Crystal	Symmetry	System	Functional	V/N [Å3/atom]	measured
CaNSbSr$_{2}$	P4/mmm, No. 123	-	r²SCAN+rVV10	26	-
B$_{2}$MoO$_{6}$Sr	R$\bar{3}$, No. 148	-	r²SCAN+U	12	-
CoRh$_{3}$S$_{4}$Sb$_{4}$	R3, No. 146	-	PET-OMat-S (machine-learned potential)	18	-
Cd$_{3}$F$_{7}$Sb$_{3}$Sr$_{5}$	P3, No. 143	-	r²SCAN+rVV10	23	-
Ru3Au5	Cmcm	-	r²SCAN	16	-
BiMoS$_{3}$	P3, No. 143	-	r²SCAN+rVV10	23	-
lithium ozonide	Imm2, No. 44	-	PET-MAD-S 1.6 (machine-learned potential)	9	volume 9.78 Å³/atom (diffraction)
GdKS$_{4}$Si	P2$_{1}$, No. 4	-	r²SCAN+rVV10	24	-
α-platinic iodide	-	-	r²SCAN+rVV10	35	volume 34.80 Å³/atom (diffraction)
AsPdRh	P4/nmm, No. 129	-	r²SCAN	16	-
V6O13	C2/m	-	HSE06	11	volume 11.49 Å³/atom (diffraction)
bixbyite-type dithulium trisulfide	-	-	MS2	24	volume 24.35 Å³/atom (diffraction)
Co$_{2}$Ni$_{2}$RuSi$_{10}$	R3m, No. 160	+2.4% uniaxial strain along [0001]	PBEsol	13	-
wurtzite mercury(II) sulfide	-	-	TM	26	HgS (F-43m): volume 25.05 Å³/atom (diffraction)
RbAs	P212121	-	r²SCAN	35	volume 34.27 Å³/atom (diffraction)
Cu$_{2}$Pd$_{6}$Zn	C2/m, No. 12	-	r²SCAN	14	-